| crystal | space group | case | functional | volume [Å³/atom] | experiment |
|---|---|---|---|---|---|
| Rb10Te4Se | #87 | - | r2SCAN+rVV10 | 49.0 | - |
| zinc monoselenide | #160 | - | MACE-MPA-0+D3(BJ) (machine-learned potential) | 22.9 | ZnSe (F-43m): volume 22.76 Å³/atom (diffraction) |
| Hg2TeF5 | #42 | - | r2SCAN+rVV10 | 16.4 | - |
| gallium aluminum nitride (Ga2AlN3) | #119 | uniaxial [110] strain of -1.6% | LAK | 11.3 | - |